According to PBEsol+DMFT, orthorhombic ZrTi2S [Cmcm, orthorhombic] has a γel of 7.164 mJ/(mol K²).
According to PBEsol+DMFT, trigonal Ta2W3Ti4 [P-3m1, trigonal] has a γel of 34.452 mJ/(mol K²).
At the PBEsol+DMFT level, trigonal Zr7TiO4 [P3m1, trigonal] shows a γel of 9.59 mJ/(mol K²).
At the PBEsol+DMFT level, monoclinic Ta4TiFe [C2/m, monoclinic] shows a γel of 18.504 mJ/(mol K²).
At the PBEsol+DMFT level, CoNi2Ga [P4/mmm] (-1% uniaxial strain along [001]) shows a γel of 76.80 mJ/(mol K²).
In experiments on SrMoO3 (Imma), the Sommerfeld coefficient is 7.9 mJ/(mol K²) (roughly, from the heat capacity, on single crystals). According to PBEsol+DMFT, monoclinic SrMoO3 [C2/m, monoclinic] has a γel of 7.430 mJ/(mol K²).
According to PBEsol+DMFT, hexagonal Co5Al [P-62m, hexagonal] (+1% biaxial strain in the (0001) plane) has a γel of 62.40 mJ/(mol K²).
According to PBEsol+DMFT, Ta2NiAs [P21/m] (+2% biaxial strain in the (100) plane) has a γel of 5.428 mJ/(mol K²).
According to PBEsol+DMFT, CsVSe3 [C2221] has a γel of 3.045 mJ/(mol K²).
In experiments on NiSi (Pnma), the Sommerfeld coefficient is 1.73 mJ/(mol K²). According to PBEsol+DMFT, monoclinic NiSi [C2/m, monoclinic] has a γel of 1.956 mJ/(mol K²).
At the PBEsol+DMFT level, monoclinic MoWCoAl6 [P2, monoclinic] shows a γel of 13.599 mJ/(mol K²).
According to PBEsol+DMFT, monoclinic Hf4TiVN4 [Cm, monoclinic] has a γel of 15.43 mJ/(mol K²).